Calculations on WZrRuN2 (No. 160) with r²SCAN yield an average volume per atom of 12 A^3/atom. Calculations on In2Pd4CaSr (No. 187) with r²SCAN yield an average volume per atom of 22 A^3/atom. Calculations on Ge13C (No. 119) with LDA yield an average volume per atom of 20 A^3/atom. With r²SCAN, we obtain for VMo5Sn2 (P-4m2) an average volume per atom of 16 A^3/atom. Calculations on Mo2Cr2NbTa (No. 44) with PBEsol yield an average volume per atom of 15 A^3/atom. Calculations on NiCu (No. 187) (3/3 superlattice) with EAM (force field) yield an average volume per atom of 11 A^3/atom. With r2SCAN+U, we obtain for Fe2O3 (diiron trioxide) (No. 163) an average volume per atom of 11 A^3/atom. As measured, Fe2O3 (R-3c) has a volume of 10.06 Å³/atom (diffraction). Calculations on AlGaInSb3 (No. 44) with r2SCAN+rVV10 yield an average volume per atom of 31 A^3/atom. Calculations on Ni2PdRuB2 (No. 42) (biaxial ε_∥ = -1.6%, (010) plane) with PBEsol yield an average volume per atom of 10 A^3/atom. With r2SCAN+D3(BJ), we obtain for SnRh2Y (No. 139) an average volume per atom of 18 A^3/atom. With SevenNet-l3i5 (machine-learned potential), we obtain for Ti8ZnPt3 (C2/m) an average volume per atom of 16 A^3/atom. Calculations on Sb2AsTe (No. 12) with r²SCAN yield an average volume per atom of 28 A^3/atom.